First-principles data

crystal & symmetry & case & method & theoretical minimum direct band gap [eV] & experiment \\
\hline
zincblende SiGe & - & - & PBEsol & 1.576 & - \\
wurtzite BP & P6_3mc, hexagonal & at p = 16 GPa & B3LYP & 4.329 & BP (F-43m): smallest direct gap = 4.25 eV (film, photo- and electroreflectance) \\
cubic perovskite CsCdF3 & Pm-3m & - & GW (G0W0@PBE) & 7.415 & - \\
sulvanite-type NbCu3Se4 & - & - & PBE & 1.779 & smallest direct gap = 2.45 eV (powder, optical absorption) \\